Computed values

Measurements on PdS (P42/m) find a volume of 17.07 Å³/atom (diffraction). With r²SCAN, we obtain for tetragonal PdS a volume of 17 Å³/atom.
Calculations on Cd2SiTe2Se2 (C2) with r²SCAN+rVV10 yield a formation energy of -0.5 eV/atom.
With r²SCAN with HSE06 band edges, we obtain for the Ta<sub>3</sub>Nb/a-SiO<sub>2</sub> interface (remark: a learned potential made the glass; doubtful) a hole barrier of 5.215 eV.
With r²SCAN, we obtain for Na2ZrGeO5 (P21/c) an electron mass (normal to the bc plane) of 0.48 m_e, an electron mass (along c) of 0.53 m_e and an electron mass (along b) of 0.57 m_e.
Experiment gives RuTi (Pm-3m) a = 3.06 Å (CsCl type). Calculations on B2 RuTi with r²SCAN yield a density of 8.542 g/cm³, a mean distance to the nearest neighbour of 2.659 Å, a lattice constant a of 3.071 Å and a mean distance from the Ti site to its 8 nearest neighbours of 2.659 Å.
With r²SCAN, we obtain for monoclinic MgAg<sub>3</sub>F<sub>7</sub> (C2/m, No. 12) a volume of 13 Å³/atom.
Calculations on monoclinic CdSbO<sub>2</sub>I (P2<sub>1</sub>/m, No. 11) with AM05 yield a hole mass (harmonic mean over directions) of 0.916 m_e, a shear modulus (Hill average) of 14.70 GPa, a Young's modulus (Hill average) of 40.84 GPa, a Poisson's ratio (Hill average) of 0.389 and a longitudinal speed of sound in a polycrystal of 3.577 km/s.
With r²SCAN and HSE06, we obtain for CaVSeO6 (P-31c) a static dielectric constant of 13.
With r²SCAN, we obtain for tetragonal In<sub>5</sub>PdLa (P4/mmm, No. 123) a plasma frequency of 5.27 eV, a rms Fermi velocity of 7.77 ×10⁵ m/s, a resistivity times mean free path of 14.5 ×10⁻¹⁶ Ω m², a lowest plasma frequency of 4.46 eV, a highest plasma frequency of 5.64 eV and a resistivity times mean free path along best axis of 13.0 ×10⁻¹⁶ Ω m².
With r²SCAN, we obtain for rhombohedral InPt<sub>8</sub>Y<sub>3</sub> (R3m, No. 160) an interband ε2 (0.5 eV) of 67, an interband ε2 (0.75 eV) of 41, an interband ε2 (1 eV) of 26, an interband ε2 (1.25 eV) of 22, an interband ε2 (1.5 eV) of 24 and an interband ε2 (2 eV) of 28.
Calculations on tetragonal Ga<sub>2</sub>AuCuCa (I-4m2, No. 119) with r²SCAN yield a permittivity at 633 nm (ε1) of -14 and a permittivity at 633 nm (ε2) of 13.
With r²SCAN + spin-orbit coupling, we obtain for orthorhombic ZnYCsTe<sub>2</sub>Se (Cmcm, No. 63) a valence spin splitting of 0.00 meV, a valence spin splitting coefficient α of 0.00 eV Å, a conduction spin splitting of 0.00 meV and a conduction spin splitting coefficient α of 0.00 eV Å.
With r²SCAN, we obtain for monoclinic PdSr<sub>2</sub>TeO<sub>6</sub> (C2/m, No. 12) an elastic constant (C44) of 80.5 GPa, an elastic constant (C55) of 24.7 GPa, an elastic constant (C66) of 21.9 GPa, an elastic constant (C15) of -1.6 GPa, an elastic constant (C25) of 9.1 GPa and an elastic constant (C35) of 32.0 GPa.
Calculations on orthorhombic AgYBaTe<sub>2</sub>Se (Cmcm, No. 63) (at T = 600 K) with r²SCAN+rVV10 yield a cubic forces at classical thermal displacements percent of harmonic of 30, a four phonon percent of heat carrying phonons scattering of 15 and a tunnelling percent of conductivity of 17.
Calculations on SrAl2Si2O8 (C2/c) (at 300 K) with r²SCAN yield a median free path (heat carriers) of 1.9 nm, a median speed (heat carriers) of 2.1 km/s and a median lifetime (heat carriers) of 1.0 ps.
With r²SCAN, we obtain for Hf6GaSn2 (P-62m) a formation energy of -0.4 eV/atom.